Computed values

La2O11Ti4 (C2/c) by r2SCAN meta-GGA => C_V at 50 K 46 J/(mol K), C_V at 100 K 128 J/(mol K), C_V at 200 K 253 J/(mol K), C_V at 298 K 321 J/(mol K), C_V at 600 K 393 J/(mol K), C_V at 1000 K 411 J/(mol K)
C2HfNb2 (Immm) by PBEsol+DMFT at 600 K with a fixed double counting => DMFT magnetic-ion character of the band-edge states (lesser of the two edge values, 0 if there is no gap or a broad band defines it) 0.00 %, electronic heat capacity coefficient by DMFT 3.495 mJ/(mol K²)
Be2MgTe3 (Cc) by r2SCAN, harmonic, at constant volume => harmonic heat capacity C_V at 298 K (r2SCAN) 131.4 J/(mol K)
CrO6ScSr3 (R-3c) by r2SCAN+U => C_V at 50 K 31 J/(mol K), C_V at 100 K 95 J/(mol K), C_V at 200 K 183 J/(mol K), C_V at 298 K 223 J/(mol K), C_V at 600 K 260 J/(mol K), C_V at 1000 K 268 J/(mol K)
Fe2NbTi3 (P4/mmm) by r2SCAN meta-GGA => energy above the convex hull 34 meV per atom, cohesive energy (E_coh) 5.09 eV/atom, electronic density of states at the Fermi level N(E_F) 0.60 per eV per atom, Sommerfeld constant without mass enhancement 8.46 mJ/(mol K²), ρ 6.62 g/cm^3
CMgMoTi (P63mc) by PBEsol+DMFT => electronic specific heat coefficient C_el/T 6.480 mJ/(mol K²)
Y5Mg24 (I-43m) by r2SCAN meta-GGA => energy above the convex hull 10 meV per atom, cohesive energy (E_coh) 2.19 eV/atom, electronic density of states at the Fermi level N(E_F) 0.62 per eV per atom, Sommerfeld constant without mass enhancement 42.3 mJ/(mol K²), ρ 2.39 g/cm^3
CuNiY2 (Amm2) by r2SCAN meta-GGA => energy above the convex hull 5 meV per atom, cohesive energy (E_coh) 4.51 eV/atom, electronic density of states at the Fermi level N(E_F) 0.62 per eV per atom, Sommerfeld constant without mass enhancement 5.80 mJ/(mol K²), ρ 6.00 g/cm^3
Mn12Sc2Si7 (P-6) by r2SCAN meta-GGA => energy above the convex hull 40 meV per atom, cohesive energy (E_coh) 4.19 eV/atom, electronic density of states at the Fermi level N(E_F) 0.36 per eV per atom, Sommerfeld constant without mass enhancement 18.1 mJ/(mol K²), ρ 5.30 g/cm^3
ScTaRu (Cmcm) by r2SCAN meta-GGA => energy above the convex hull 50 meV per atom, cohesive energy (E_coh) 6.52 eV/atom, electronic density of states at the Fermi level N(E_F) 0.81 per eV per atom, Sommerfeld constant without mass enhancement 5.76 mJ/(mol K²), ρ 10.47 g/cm^3, energy of formation including the spin-orbit interaction -0.426 eV/atom
Mg3RhIn3Ge2 (P-62m) by r2SCAN meta-GGA => energy above the convex hull 102 meV per atom, cohesive energy (E_coh) 3.08 eV/atom, electronic density of states at the Fermi level N(E_F) 0.30 per eV per atom, Sommerfeld constant without mass enhancement 6.39 mJ/(mol K²), ρ 6.07 g/cm^3
Ni2PdTe2 (C2/c) by r2SCAN meta-GGA => energy above the convex hull 117 meV per atom, cohesive energy (E_coh) 3.71 eV/atom, electronic density of states at the Fermi level N(E_F) 0.63 per eV per atom, Sommerfeld constant without mass enhancement 7.50 mJ/(mol K²), ρ 8.89 g/cm^3, energy of formation including the spin-orbit interaction -0.114 eV/atom
AlNb3TiW3 (R3) by PBEsol+DMFT => electronic specific heat coefficient C_el/T 8.912 mJ/(mol K²)
K(HF)(H2PO4) (P21/c) by r2SCAN meta-GGA => S_vib at 50 K 23 J/(mol K), S_vib at 100 K 62 J/(mol K), S_vib at 200 K 125 J/(mol K), S_vib at 298 K 174 J/(mol K), S_vib at 600 K 288 J/(mol K), S_vib at 1000 K 391 J/(mol K)
Nb2O6TaW (R3) by PBEsol+DMFT => electronic specific heat coefficient C_el/T 16.30 mJ/(mol K²)
Co4Cr3Fe (I4/mmm), (001) biaxial strain, ε = +3% by PBEsol+DMFT => electronic specific heat coefficient C_el/T 49.824 mJ/(mol K²)
AsRuZn (P-62m) by PBEsol+DMFT => electronic specific heat coefficient C_el/T 2.670 mJ/(mol K²)
Al6CuLa (P4/mmm) by DFT (PBEsol) => lowest optical-branch frequency at the BZ center (negative for an imaginary mode) 79.67 cm^-1, mean linear expansion coefficient α at 300 K 12.46 10⁻⁶/K, thermodynamic Grüneisen parameter γ_th at 300 K 1.525, C_p at 300 K 184.72 J/(mol K), entropy at 298.15 K 228.16 J/(mol K)
CuNb6V (I4/mmm) by r2SCAN meta-GGA => energy above the convex hull 99 meV per atom, cohesive energy (E_coh) 5.81 eV/atom, electronic density of states at the Fermi level N(E_F) 0.87 per eV per atom, Sommerfeld constant without mass enhancement 16.32 mJ/(mol K²), ρ 8.28 g/cm^3
Y2Ni3Ge4 (Cmce) by r2SCAN meta-GGA => energy above the convex hull 103 meV per atom, cohesive energy (E_coh) 4.82 eV/atom, electronic density of states at the Fermi level N(E_F) 0.51 per eV per atom, Sommerfeld constant without mass enhancement 10.80 mJ/(mol K²), ρ 7.42 g/cm^3
LaSb3Zr (Pbcm) by r2SCAN+rVV10 => energy above the convex hull 76 meV per atom, cohesive energy (E_coh) 4.66 eV/atom, electronic density of states at the Fermi level N(E_F) 0.42 per eV per atom, Sommerfeld constant without mass enhancement 4.95 mJ/(mol K²), ρ 7.01 g/cm^3, energy of formation including the spin-orbit interaction -0.941 eV/atom
cubic zirconium monophosphide (ZrP) by DFT (PBEsol) => mean linear expansion coefficient α at 300 K 8.429 10⁻⁶/K, thermodynamic Grüneisen parameter γ_th at 300 K 1.791, C_p at 300 K 45.60 J/(mol K), entropy at 298.15 K 53.20 J/(mol K)
B2 thorium monoselenide (ThSe) by r2SCAN meta-GGA => energy above the convex hull 172 meV per atom, cohesive energy (E_coh) 5.79 eV/atom, electronic density of states at the Fermi level N(E_F) 0.41 per eV per atom, Sommerfeld constant without mass enhancement 1.94 mJ/(mol K²), ρ 10.5 g/cm^3, energy of formation including the spin-orbit interaction -1.545 eV/atom; vs lab value: ThSe (NaCl type, Fm-3m): density = 10.16 g/cm³ (X-ray density, X-ray diffraction)
HfPtRhSi (I-4m2) by PBEsol+DMFT => electronic specific heat coefficient C_el/T 5.884 mJ/(mol K²)
BaNi2Sn2 (C2/m) by r2SCAN meta-GGA => energy above the convex hull 30 meV per atom, cohesive energy (E_coh) 3.99 eV/atom, electronic density of states at the Fermi level N(E_F) 0.52 per eV per atom, Sommerfeld constant without mass enhancement 6.20 mJ/(mol K²), ρ 7.01 g/cm^3, energy of formation including the spin-orbit interaction -0.417 eV/atom
CdSnTe4Tl2 (I-42m) by r2SCAN+rVV10 => S_vib at 50 K 116.8 J/(mol K), S_vib at 100 K 224.0 J/(mol K), S_vib at 200 K 352.0 J/(mol K), S_vib at 298 K 429.6 J/(mol K), S_vib at 600 K 568.0 J/(mol K), S_vib at 1000 K 669.6 J/(mol K)
Ba6PdAu (P-31c) by r2SCAN meta-GGA => energy above the convex hull 3 meV per atom, cohesive energy (E_coh) 2.86 eV/atom, electronic density of states at the Fermi level N(E_F) 0.69 per eV per atom, Sommerfeld constant without mass enhancement 12.96 mJ/(mol K²), ρ 4.46 g/cm^3, energy of formation including the spin-orbit interaction -0.388 eV/atom
CeNiAl4 (Cmcm) by r2SCAN meta-GGA => energy above the convex hull 1 meV per atom, cohesive energy (E_coh) 4.39 eV/atom, electronic density of states at the Fermi level N(E_F) 0.53 per eV per atom, Sommerfeld constant without mass enhancement 7.50 mJ/(mol K²), ρ 4.80 g/cm^3; vs lab value: Sommerfeld coefficient = 175.2 mJ/(mol K²) (extrapolated to 0 K, from the heat capacity, on a single crystal)
BaNi2Ge (Pmmn) by r2SCAN meta-GGA => C_V at 50 K 36.8 J/(mol K), C_V at 100 K 68.8 J/(mol K), C_V at 200 K 89.6 J/(mol K), C_V at 298 K 94.8 J/(mol K), C_V at 600 K 98.4 J/(mol K), C_V at 1000 K 99.2 J/(mol K)
CuO6Rh3 (R3) by r2SCAN meta-GGA => energy above the convex hull 47 meV per atom, cohesive energy (E_coh) 4.58 eV/atom, electronic density of states at the Fermi level N(E_F) 0.12 per eV per atom, Sommerfeld constant without mass enhancement 2.8 mJ/(mol K²), ρ 7.52 g/cm^3
La3CuAu2 (Cmmm) by r2SCAN meta-GGA => energy above the convex hull 66 meV per atom, cohesive energy (E_coh) 4.35 eV/atom, electronic density of states at the Fermi level N(E_F) 0.75 per eV per atom, Sommerfeld constant without mass enhancement 10.56 mJ/(mol K²), ρ 9.27 g/cm^3, energy of formation including the spin-orbit interaction -0.605 eV/atom
YRhGe (Cmcm) by r2SCAN meta-GGA => energy above the convex hull 32 meV per atom, cohesive energy (E_coh) 5.50 eV/atom, electronic density of states at the Fermi level N(E_F) 0.36 per eV per atom, Sommerfeld constant without mass enhancement 2.58 mJ/(mol K²), ρ 7.82 g/cm^3